First-principles data

Calculations on LaAs3O9 in Cmcm with r2SCAN shifted to the HSE06 gap yield a n_∞ of 1.99, a high-frequency dielectric constant ε_∞ of 3.98, a n(589 nm) of 2.04, an optical birefringence (λ → ∞) of 0.069, a birefringence value (Δn) at λ = 589 nm of 0.065 and a constringence of 32.
With DFT-HSE06, we obtain for SrB4O7 (strontium tetraborate) in Pmn21 a mean atomic volume of 8.4 Å³ per atom. Experimentally, SrB4O7 (Pmn21) has a volume of 8.42 Å³/atom (diffraction).
Calculations on FeRh3 in I4/mmm with DFT-r2SCAN (remark: metallic, and in good metals electrons carry most of the heat) yield a K/μ of 1.99, a longitudinal speed of sound of 6.02 km/s, a v_t of 3.30 km/s, a Debye sound velocity v_D of 3.68 km/s, a θ_D of 461 K and a minimum phonon thermal conductivity of 1.2 W m-1 K-1.
With DFT-r2SCAN, we obtain for MgZr2C in P63/mmc a total magnetic moment per atom of 0.04 μ_B/atom.
With r2SCAN+rVV10 shifted to the HSE06 gap, we obtain for C10H4O4Pb in P-1 a direct optical absorption onset E_onset at 1 μm⁻¹ of 3.92 eV, a computed optical absorption onset relative to E_g of 0.11 eV, a direct optical absorption onset E_onset at 10 μm⁻¹ of 4.13 eV, a direct absorption coefficient at 589 nm of 0.00 per μm and an ideal solar cell efficiency η (thickness L = 0.5 μm, direct absorption) of 0.1 %.
With GW (G0W0@r2SCAN), we obtain for CsLiZn2P2 in P-3m1 a computed E_g (direct) of 1.999 eV.
Calculations on Cs2Cu2SSe in Amm2 with DFT-r2SCAN yield a CBM effective mass of 0.39 m_e.
With DFT-HSE06, we obtain for TlCu15Zn8Ge8S32 in P-4 (carriers: holes) a HSE06 hole effective mass along the lightest direction of 2.38 m_e, a largest principal hole effective mass (HSE06) of 4.62 m_e, an assured hole density-of-states effective mass (HSE06) of 3.13 m_e, a p-type Fermi surface complexity factor calculated with the HSE06 hybrid functional of 1.2, an assured HSE06 complexity factor for holes of 0.8 and a minimum vertical separation between the two highest valence bands near the VBM (HSE06) of 0.59 eV.
With DFT-r2SCAN, we obtain for Pr6Fe13Ge in I4/mcm a mean atomic volume of 19.2 Å³ per atom.
Calculations on RaCe2MnS5 in I4/mcm with DFT-r2SCAN yield a Mn–S nearest-neighbor distance of 2.34 Å, a Ce–S nearest-neighbor distance of 2.81 Å and a Ra–S nearest-neighbor distance of 3.45 Å.
With r2SCAN+rVV10, we obtain for RbK(NH2)2 in Pm a V_zz(Rb) of -0.97 ×10²¹ V/m², an EFG asymmetry (Rb) of 0.72, a Rb quadrupolar coupling constant C_Q (absolute value) of 3.14 MHz, a highest Rb NQR frequency of 1.70 MHz, a V_zz(K) of -0.21 ×10²¹ V/m² and an EFG asymmetry (K) of 0.32.
With r2SCAN+rVV10, we obtain for C6H9N3O2 in P212121 a N 2p electron count per atom (filled states) of 3.8 and a VBM-referenced center of mass of the occupied N 2p partial DOS of -5.72 eV.